Q: What does r²SCAN give for Fe2GeO4 (Fd-3m)?
A: The volume is 10.5 Å³/atom.
In experiments on it, the volume is 10.63 Å³/atom (diffraction).

Task: estimate the r²SCAN result for Hf2Ge (P-62m, No. 189).
Answer: elastic constant (C11) 257 GPa, elastic constant (C12) 82.8 GPa, elastic constant (C13) 96.6 GPa, elastic constant (C33) 202 GPa and elastic constant (C44) 98.9 GPa

Q: What does r2SCAN+U shifted to the HSE06 gap give for LiMn2O2(SO4)2 (P1, No. 1)?
A: The onset of direct absorption at 10 per μm is 1.65 eV.

Task: estimate the PBEsol result for ZnGeTeO6 (P312, No. 149).
Answer: lowest optical phonon at the zone centre (negative if imaginary) 128.8 cm⁻¹, mean electronic relative permittivity 4.380, long-wavelength refractive index (mean over directions) 2.093 and birefringence (extraordinary less ordinary index) -0.166

Q: What does r2SCAN+rVV10 give for Li2Cu2UTe4 (C2/m)?
A: The electrons per atom (filled shells, Cu 3d) is 9.8, the band centre from the Fermi level (filled shells, Cu 3d) is -2.92 eV, the electrons per atom (filled shells, U 6d) is 2.6, the electrons per atom (filled shells, U 5f) is 3.0, the band centre from the Fermi level (filled shells, U 5f) is -1.07 eV and the electrons per atom (filled shells, Te 5s) is 1.7.

Task: estimate the HSE06 result for 4H-Ag (11-20) (slab thickness = 4.3 Å).
Answer: work function 4.18 eV
Experimentally, Ag (phase not stated) has a work function of 4.3 eV (in vacuum).

Q: What does HSE06 + spin-orbit coupling give for electrons as charge carriers in Ba2LaTaO6 (R-3, No. 148)?
A: The highest power factor over relaxation time (300 K) is 29 ×10¹⁰ W/(m K² s), the highest power factor over relaxation time (600 K) is 62 ×10¹⁰ W/(m K² s) and the highest power factor over relaxation time (900 K) is 91 ×10¹⁰ W/(m K² s).

Task: estimate the r²SCAN result for Mg2Ir5BeB2 (P4/mbm).
Answer: states at the Fermi level 0.35 per eV per atom

Q: What does r2SCAN+rVV10 give for AgI (F-43m, No. 216)?
A: The volume is 34.6 Å³/atom.
Experiment gives it a volume of 34.31 Å³/atom (diffraction).

Q: What does r²SCAN give for Sc2SiO4(CO3) (P-1) (remark: without LO-TO splitting)?
A: The top optical phonon is 1497 cm-1.

Task: estimate the r²SCAN result for Sr2Bi2O7 (Imma, No. 74) (+0.5% (010) biaxial strain).
Answer: lowest optical phonon at the zone centre (negative if imaginary) 55.96 cm⁻¹

Task: estimate the r2SCAN+rVV10 result for CdI2-type ZrTe2.
Answer: mean linear thermal expansion at 300 K 15.7 ppm/K, fully quasi harmonic thermal expansion at 300 K 17.7 ppm/K, electrons part of thermal expansion -0.3 ppm/K, mean Gruneisen parameter at 300 K 0.90, thermal pressure at 300 K 1.2 MPa/K and zero point swelling 0.36 % of volume

Task: estimate the r2SCAN+U shifted to the HSE06 gap result for Cs2ZnNiF6 (R-3m, No. 166).
Answer: onset of direct absorption at 1 per μm 6.42 eV, calculated onset above band gap 0.19 eV, onset of direct absorption at 10 per μm 7.39 eV, direct absorption at 589 nm 0.00 per μm and efficiency of an ideal solar cell 0.5 μm thick by direct absorption 0.0 %

Task: estimate the phonons alone in r2SCAN, at 300 K result for TmPdZn (P-62m, No. 189).
Answer: mean free path of electrons at 300 K in r2SCAN 3.4 nm

Q: What does r²SCAN give for Rh6PtGa (C2/m, No. 12)?
A: The lattice constant a is 8.516 Å, the lattice constant b is 3.836 Å and the lattice constant c is 7.652 Å.

Task: estimate the r²SCAN result for Pd2CuAl (P4/mmm, No. 123).
Answer: permittivity at 633 nm (ε1) -8.2 and permittivity at 633 nm (ε2) 18

Q: What does r2SCAN + spin-orbit coupling give for electrons as charge carriers in BeZnSi2As4 (I-4, No. 82)?
A: The Seebeck coefficient at 300 K (doping 1e+18 per cm³) is -500 μV/K, the Seebeck coefficient at 300 K (doping 1e+19 per cm³) is -305 μV/K, the Seebeck coefficient at 300 K (doping 1e+20 per cm³) is -131 μV/K and the Seebeck coefficient at 300 K (doping 1e+21 per cm³) is -39 μV/K.

Task: estimate the r²SCAN result for Y5Pb2O12 (C2/m, No. 12).
Answer: density of states within about 0.4 eV of the Fermi level 0.719 states/eV per atom

Task: estimate the r2SCAN+rVV10 result for Cs2CuBr4 (P4/mmm, No. 123).
Answer: energy above hull 50 meV/atom, cohesive energy 3.00 eV/atom and density 3.74 g/cm³

Task: estimate the r2SCAN+rVV10 result for the WSi2(110)/monolayer MoS2 contact (remark: the sheet didn't stay whole).
Answer: unrelaxed work of separation 1.03 J/m², spacing 2.53 Å and work function of the contact 4.26 eV

Q: What does rVV10 give for a free-standing 2D crystal of NiBi2F8 (C2/m, No. 12) (2-layer-thick film) (remark: not the ground state; doubtful: this method may have relaxed the cell to another structure than the given one)?
A: The cleavage energy is 0.40 J/m2.

Q: What does r²SCAN give for RbCdInF6 (Imma, No. 74)?
A: The mean Bader charge (Rb) is 0.95 e, the mean Bader charge (Cd) is 1.51 e, the mean Bader charge (In) is 2.20 e and the mean Bader charge (F) is -0.78 e.

Q: What does r2SCAN+U give for Ca2AgNi2V3O12 (I41/acd, No. 142)?
A: The energy above hull is 0.0 meV/atom and the density is 4.54 g/cm³.

Task: estimate the r2SCAN+rVV10 with HSE06 band edges result for Mo on the W site in W2MoSe6 (P-6m2, No. 187) (defect formation energy minimized over growth conditions).
Answer: formation energy with Fermi level at valence band top (charge 0) -0.04 eV